DFT results

rock-salt CsCl (Fm-3m) | DFT-PBEsol | mean linear expansion coefficient α at room temperature: 35.50 ×10⁻⁶ K⁻¹ | thermodynamic Grüneisen parameter γth at room temperature: 1.595 | constant-pressure heat capacity at room temperature: 51.72 J/(mol K) | entropy at 298.15 K: 104.50 J/(mol K) [experiment: CsCl (Pm-3m): linear thermal expansion coefficient = 46 10⁻⁶/K, Grüneisen parameter = 1.97 (at normal volume (V/V0 = 1)), standard entropy = 101 J/(mol K) (298.15 K, evaluated compilation); CsCl (bcc, Pm-3m): heat capacity = 52.5 J/(mol K) (298 K)]
chalcopyrite AgAlS2 (I-42d) | DFT-PBEsol | mean linear expansion coefficient α at room temperature: 4.482 ×10⁻⁶ K⁻¹ | thermodynamic Grüneisen parameter γth at room temperature: 0.569 | constant-pressure heat capacity at room temperature: 87.92 J/(mol K) | entropy at 298.15 K: 124.64 J/(mol K)
cubic BAs (F-43m) | DFT-PBEsol | mean linear expansion coefficient α at room temperature: 3.974 ×10⁻⁶ K⁻¹ | thermodynamic Grüneisen parameter γth at room temperature: 0.805 | constant-pressure heat capacity at room temperature: 34.36 J/(mol K) | entropy at 298.15 K: 31.52 J/(mol K) [experiment: linear thermal expansion coefficient = 3.85 10⁻⁶/K (zinc blende, 298 K, temperature-dependent X-ray diffraction), Grüneisen parameter = 0.82 (295 K, from measured expansion), heat capacity = 34.99 J/(mol K) (298 K), standard entropy = 31.5 J/(mol K) (298 K)]
rock-salt SbSc (Fm-3m) | DFT-PBEsol | mean linear expansion coefficient α at room temperature: 11.03 ×10⁻⁶ K⁻¹ | thermodynamic Grüneisen parameter γth at room temperature: 1.475 | constant-pressure heat capacity at room temperature: 48.38 J/(mol K) | entropy at 298.15 K: 71.28 J/(mol K)
rock-salt ClLi, under 5 GPa | DFT-PBEsol | mean linear expansion coefficient α at room temperature: 23.60 ×10⁻⁶ K⁻¹ | thermodynamic Grüneisen parameter γth at room temperature: 1.572 | constant-pressure heat capacity at room temperature: 45.60 J/(mol K) | entropy at 298.15 K: 49.00 J/(mol K) [experiment: ClLi (Fm-3m): linear thermal expansion coefficient = 44.8 10⁻⁶/K (crystallites supported on Dy2O3/MgO catalyst, from shift of d-values below melting, high-temperature XRD); ClLi (Fm-3m) at ambient pressure: heat capacity = 47.99 J/(mol K) (298 K), standard entropy = 59.33 J/(mol K) (298.15 K); ClLi (NaCl structure, Fm-3m) at ambient pressure: Grüneisen parameter = 1.69 (298 K, thermodynamic)]
hexagonal B2Nb | PET-OMAD-S (machine-learned potential) | mean linear expansion coefficient α at room temperature: 7.692 ×10⁻⁶ K⁻¹ | thermodynamic Grüneisen parameter γth at room temperature: 1.906 | constant-pressure heat capacity at room temperature: 50.61 J/(mol K) | entropy at 298.15 K: 40.86 J/(mol K) [experiment: linear thermal expansion coefficient = 8 10⁻⁶/K, heat capacity = 49.41 J/(mol K) (298.16 K), standard entropy = 37.7 J/(mol K) (298 K)]
AlB2-type LuB2 (P6/mmm) | DFT-PBEsol | mean linear expansion coefficient α at room temperature: 5.995 ×10⁻⁶ K⁻¹ | thermodynamic Grüneisen parameter γth at room temperature: 1.256 | constant-pressure heat capacity at room temperature: 53.28 J/(mol K) | entropy at 298.15 K: 49.86 J/(mol K)
ordered Zn0.25Cd0.75Se (P-43m) | PET-OMAD-S (machine-learned potential) | mean linear expansion coefficient α at room temperature: 3.933 ×10⁻⁶ K⁻¹ | thermodynamic Grüneisen parameter γth at room temperature: 0.426 | constant-pressure heat capacity at room temperature: 48.04 J/(mol K) | entropy at 298.15 K: 82.64 J/(mol K)
KI (Fm-3m) | DFT-PBEsol | mean linear expansion coefficient α at room temperature: 40.15 ×10⁻⁶ K⁻¹ | thermodynamic Grüneisen parameter γth at room temperature: 1.591 | constant-pressure heat capacity at room temperature: 52.08 J/(mol K) | entropy at 298.15 K: 106.02 J/(mol K) [experiment: linear thermal expansion coefficient = 42.6 10⁻⁶/K (313 K), Grüneisen parameter = 1.47 (283 K), heat capacity = 52.93 J/(mol K) (298 K), standard entropy = 106.32 J/(mol K) (298.15 K)]
Cs2I3Rb (P-3m1) | PET-OMAD-S (machine-learned potential) | mean linear expansion coefficient α at room temperature: 44.94 ×10⁻⁶ K⁻¹ | thermodynamic Grüneisen parameter γth at room temperature: 1.796 | constant-pressure heat capacity at room temperature: 159.66 J/(mol K) | entropy at 298.15 K: 366.48 J/(mol K)
B2Co3Lu (P6/mmm) | DFT-PBEsol | mean linear expansion coefficient α at room temperature: 7.431 ×10⁻⁶ K⁻¹ | thermodynamic Grüneisen parameter γth at room temperature: 1.555 | constant-pressure heat capacity at room temperature: 126.54 J/(mol K) | entropy at 298.15 K: 138.54 J/(mol K)
ordered Sr0.25Ca0.75O (Pm-3m) | DFT-PBEsol | mean linear expansion coefficient α at room temperature: 13.11 ×10⁻⁶ K⁻¹ | thermodynamic Grüneisen parameter γth at room temperature: 1.733 | constant-pressure heat capacity at room temperature: 44.10 J/(mol K) | entropy at 298.15 K: 45.54 J/(mol K)
dolomite-type C2CdMgO6 | DFT-PBEsol | mean linear expansion coefficient α at room temperature: 10.07 ×10⁻⁶ K⁻¹ | thermodynamic Grüneisen parameter γth at room temperature: 1.226 | constant-pressure heat capacity at room temperature: 158.4 J/(mol K) | entropy at 298.15 K: 161.8 J/(mol K)
cubic AlP | DFT-PBEsol | mean linear expansion coefficient α at room temperature: 2.886 ×10⁻⁶ K⁻¹ | thermodynamic Grüneisen parameter γth at room temperature: 0.450 | constant-pressure heat capacity at room temperature: 41.32 J/(mol K) | entropy at 298.15 K: 42.46 J/(mol K) [experiment: linear thermal expansion coefficient = 4.5 10⁻⁶/K (300 K), heat capacity = 42.14 J/(mol K) (300 K, handbook value), standard entropy = 11.3 cal/(mol K) (298 K)]
Na (Im-3m) | DFT-PBEsol (remark: doubtful) | mean linear expansion coefficient α at room temperature: 63.76 ×10⁻⁶ K⁻¹ | thermodynamic Grüneisen parameter γth at room temperature: 1.307 | constant-pressure heat capacity at room temperature: 26.73 J/(mol K) | entropy at 298.15 K: 49.09 J/(mol K) [experiment: linear thermal expansion coefficient = 70.6 10⁻⁶/K (bcc), Grüneisen parameter = 1.25 (293 K, from expansion), heat capacity = 28.3 J/(mol K) (298 K), standard entropy = 12.2 cal/(mol K) (298 K, heat capacity integration)]
hexagonal close-packed Mg | PET-OMAD-S (machine-learned potential) | mean linear expansion coefficient α at room temperature: 25.44 ×10⁻⁶ K⁻¹ | thermodynamic Grüneisen parameter γth at room temperature: 1.556 | constant-pressure heat capacity at room temperature: 24.33 J/(mol K) | entropy at 298.15 K: 31.42 J/(mol K) [experiment: linear thermal expansion coefficient = 26 10⁻⁶/K (hcp, 273 to 373 K), Grüneisen parameter = 1.46 (293 K), heat capacity = 25.4 J/(mol K) (hexagonal, 273 to 373 K), standard entropy = 32.68 J/(mol K) (hcp (A3), 298 K)]
zinc-blende AlAs (F-43m) | PET-OMAD-S (machine-learned potential) | mean linear expansion coefficient α at room temperature: 3.904 ×10⁻⁶ K⁻¹ | thermodynamic Grüneisen parameter γth at room temperature: 0.492 | constant-pressure heat capacity at room temperature: 44.38 J/(mol K) | entropy at 298.15 K: 56.20 J/(mol K) [experiment: linear thermal expansion coefficient = 5.2 10⁻⁶/K (300 K), Grüneisen parameter = 0.66 (high-temperature value, thermal expansion), heat capacity = 45.8 J/(mol K) (298.15 K), standard entropy = 60.2 J/(mol K) (cubic, 298 K)]
NaCl-type SSc, under 7.5 GPa | PET-OMAD-S (machine-learned potential) | mean linear expansion coefficient α at room temperature: 8.927 ×10⁻⁶ K⁻¹ | thermodynamic Grüneisen parameter γth at room temperature: 1.637 | constant-pressure heat capacity at room temperature: 43.78 J/(mol K) | entropy at 298.15 K: 45.88 J/(mol K)
B3 BeTe | PET-OMAD-S (machine-learned potential) | mean linear expansion coefficient α at room temperature: 7.019 ×10⁻⁶ K⁻¹ | thermodynamic Grüneisen parameter γth at room temperature: 0.798 | constant-pressure heat capacity at room temperature: 41.26 J/(mol K) | entropy at 298.15 K: 53.10 J/(mol K) [experiment: linear thermal expansion coefficient = 7.66 10⁻⁶/K (zinc blende, 300 K)]
B1 LaTe | PET-OMAD-S (machine-learned potential) | mean linear expansion coefficient α at room temperature: 5.442 ×10⁻⁶ K⁻¹ | thermodynamic Grüneisen parameter γth at room temperature: 1.025 | constant-pressure heat capacity at room temperature: 49.20 J/(mol K) | entropy at 298.15 K: 99.72 J/(mol K) [experiment: linear thermal expansion coefficient = 18 10⁻⁶/K (293 to 573 K, X-ray)]
fcc Au | DFT-PBEsol | mean linear expansion coefficient α at room temperature: 14.40 ×10⁻⁶ K⁻¹ | thermodynamic Grüneisen parameter γth at room temperature: 3.159 | constant-pressure heat capacity at room temperature: 25.70 J/(mol K) | entropy at 298.15 K: 47.74 J/(mol K) [experiment: linear thermal expansion coefficient = 14.2 10⁻⁶/K (annealed), Grüneisen parameter = 3.03 (293 K, from expansion), heat capacity = 25 J/(mol K) (fcc), standard entropy = 47.4 J/(mol K) (fcc, 298 K)]
zinc-blende BeS | DFT-PBEsol | mean linear expansion coefficient α at room temperature: 5.804 ×10⁻⁶ K⁻¹ | thermodynamic Grüneisen parameter γth at room temperature: 0.799 | constant-pressure heat capacity at room temperature: 36.16 J/(mol K) | entropy at 298.15 K: 30.14 J/(mol K) [experiment: heat capacity = 34 J/(mol K) (298 K), standard entropy = 8.4 cal/(mol K) (298 K)]
Nb (Im-3m) | DFT-PBEsol | mean linear expansion coefficient α at room temperature: 7.143 ×10⁻⁶ K⁻¹ | thermodynamic Grüneisen parameter γth at room temperature: 1.663 | constant-pressure heat capacity at room temperature: 25.06 J/(mol K) | entropy at 298.15 K: 35.55 J/(mol K) [experiment: linear thermal expansion coefficient = 7.1 10⁻⁶/K (bcc, 291 to 373 K), Grüneisen parameter = 1.68, heat capacity = 25.3 J/(mol K) (bcc, 298 K), standard entropy = 36.4 J/(mol K) (298.15 K, evaluated compilation)]
C2NbZr (P4/mmm) | DFT-PBEsol | mean linear expansion coefficient α at room temperature: 5.895 ×10⁻⁶ K⁻¹ | thermodynamic Grüneisen parameter γth at room temperature: 1.849 | constant-pressure heat capacity at room temperature: 75.84 J/(mol K) | entropy at 298.15 K: 67.88 J/(mol K)